Calculated properties

Crystal & Space group & Case & Method & Result & lab value \\
\hline
MgCr2O4 & Fd-3m & - & r²SCAN0 & calculated minimum direct band gap 6.33 eV & MgCr2O4 (Fd-3m): band gap 3.47 eV (nanostructure, UV-vis absorbance) \\
orthorhombic Sb2Se3 & Pnma & on the r2SCAN+rVV10 structure & HISS & calculated minimum direct band gap 1.65 eV & smallest direct gap 1.17 eV (orthorhombic, 298 K) \\
FeZnBaF$_{7}$ & P2$_{1}$/c & - & r²SCAN+U & calculated minimum direct band gap 3.50 eV & - \\
NpK$_{2}$Cs$_{3}$O$_{6}$ & C2/m & - & HSE06 hybrid DFT & calculated minimum direct band gap 3.30 eV; calculated E$_{g}$^SOC 2.89 eV; calculated lowest direct energy gap with spin–orbit effects 2.92 eV & - \\